DFT results

| Compound | Symmetry | experimental value | Functional | Long-wave birefringence by independent particles on HSE06's bands | Long-wave refractive index by independent particles on HSE06's bands |
|---|---|---|---|---|---|
| α-Ga2O3 | R-3c | Ga2O3 (R-3c): refractive index 2.01 (film, 269 nm, at 633 nm, spectroscopic ellipsometry) | HSE06 with independent particles, at long wavelengths | 0.025 | 1.89 |